DFT results

Ti2CN [P4/mmm] / r2SCAN / shear modulus 214 GPa / Young's modulus 513 GPa; vs measured: Ti2CN (alloy, Fm-3m): Young's modulus = 430 GPa (sound velocity)
Ti4CuO2 [Cmcm] / r2SCAN / shear modulus 96.0 GPa / Young's modulus 247 GPa / Poisson ratio 0.29 / density 5.69 g/cm³ / hydrostatic bulk modulus 192 GPa / universal anisotropy index 0.30
LiSr2Ge3 [Fmmm, orthorhombic] / r²SCAN+rVV10 / shear modulus 36 GPa / Young's modulus 86 GPa
TiWNi6 [P-6m2] / r2SCAN / shear modulus 107 GPa / Young's modulus 281 GPa / Poisson ratio 0.31 / density 10.5 g/cm³ / hydrostatic bulk modulus 242 GPa / universal anisotropy index 0.42
Mg10AuBi4 [I4/m, tetragonal] / r²SCAN+rVV10 / shear modulus 6.7 GPa / Young's modulus 19.0 GPa / Poisson ratio 0.42 / density 5.29 g/cm³ / hydrostatic bulk modulus 40.3 GPa / universal anisotropy index 1.5
KVO2(SO4)·3H2O [P21, monoclinic] / r2SCAN / shear modulus 19.9 GPa / Young's modulus 50.2 GPa / Poisson ratio 0.26 / density 2.41 g/cm³ / hydrostatic bulk modulus 30.5 GPa / universal anisotropy index 1.7
Zr4N3 [C2/m] / r2SCAN / shear modulus 124 GPa / Young's modulus 311 GPa / Poisson ratio 0.25 / density 6.96 g/cm³ / hydrostatic bulk modulus 211 GPa / universal anisotropy index 0.16
SrLa2ZnO5 [I4/mcm] / r2SCAN / shear modulus 49.6 GPa / Young's modulus 130 GPa / Poisson ratio 0.31 / density 6.36 g/cm³ / hydrostatic bulk modulus 113 GPa / universal anisotropy index 0.14
C4H6CuO5 [Pmn21, orthorhombic] / r²SCAN+rVV10 / shear modulus 12.4 GPa / Young's modulus 31.4 GPa / Poisson ratio 0.27 / density 2.35 g/cm³ / hydrostatic bulk modulus 18.8 GPa / universal anisotropy index 1.5
LaIrAl4 [Pmma, orthorhombic] / r2SCAN / shear modulus 63.6 GPa / Young's modulus 157 GPa
Zn2FeIrO6 [P21/c, monoclinic] / r²SCAN+U / shear modulus 80.7 GPa / Young's modulus 214 GPa / Poisson ratio 0.32 / density 7.79 g/cm³ / hydrostatic bulk modulus 201 GPa / universal anisotropy index 0.14
Sr3La3YTe8 [R-3m, rhombohedral] / r²SCAN+rVV10 / shear modulus 22.9 GPa / Young's modulus 57.9 GPa / Poisson ratio 0.26 / density 5.39 g/cm³ / hydrostatic bulk modulus 40.6 GPa / universal anisotropy index 1.8
Tl2BaCr2O8 [R-3m, rhombohedral] / r2SCAN / shear modulus 11.2 GPa / Young's modulus 31.0 GPa / Poisson ratio 0.38 / density 6.08 g/cm³ / hydrostatic bulk modulus 43.1 GPa / universal anisotropy index 1.3
Sr2CaP2 [Cmc21, orthorhombic] / r²SCAN+rVV10 / shear modulus 23.3 GPa / Young's modulus 58.9 GPa / Poisson ratio 0.26 / density 3.10 g/cm³ / hydrostatic bulk modulus 40.7 GPa / universal anisotropy index 0.37
Y7Al2Te2 [Imm2, orthorhombic] / r2SCAN / shear modulus 31.4 GPa / Young's modulus 79.8 GPa / Poisson ratio 0.27 / density 4.90 g/cm³ / hydrostatic bulk modulus 58.2 GPa / universal anisotropy index 0.68
Sc4PdGa3 [Pmm2, orthorhombic] / r2SCAN / shear modulus 45.3 GPa / Young's modulus 116 GPa / Poisson ratio 0.28 / density 5.33 g/cm³ / hydrostatic bulk modulus 87.0 GPa / universal anisotropy index 1.6
Zr6P2N [C2/m, monoclinic] / r2SCAN / shear modulus 80.3 GPa / Young's modulus 204 GPa / Poisson ratio 0.27 / density 6.43 g/cm³ / hydrostatic bulk modulus 147 GPa / universal anisotropy index 0.28
Ga4SnSb2Te [I-42m, tetragonal] / r²SCAN+rVV10 / shear modulus 30 GPa / Young's modulus 76 GPa
Ti2SiAs [Cmcm, orthorhombic] / r2SCAN / shear modulus 81 GPa / Young's modulus 201 GPa
NiPd2 [C2/m, monoclinic] / r2SCAN / shear modulus 59.9 GPa / Young's modulus 161 GPa / Poisson ratio 0.35 / density 10.9 g/cm³ / hydrostatic bulk modulus 174 GPa / universal anisotropy index 0.78
TiNb2C3 [P-3m1, trigonal] / r2SCAN / shear modulus 211 GPa / Young's modulus 512 GPa
Ni5Si3 [Cmmm] / r2SCAN / shear modulus 84.3 GPa / Young's modulus 225 GPa / Poisson ratio 0.33 / density 7.35 g/cm³ / hydrostatic bulk modulus 221 GPa / universal anisotropy index 0.60; vs measured: Ni5Si3 (phase not stated): Young's modulus = 176.58 GPa
HfCoAl5 [P4/mmm, tetragonal] / r2SCAN / shear modulus 86.3 GPa / Young's modulus 210 GPa / Poisson ratio 0.22 / density 5.61 g/cm³ / hydrostatic bulk modulus 124 GPa / universal anisotropy index 0.09
Cd3BeO4 [Pmn21, orthorhombic] / r2SCAN / shear modulus 31 GPa / Young's modulus 86 GPa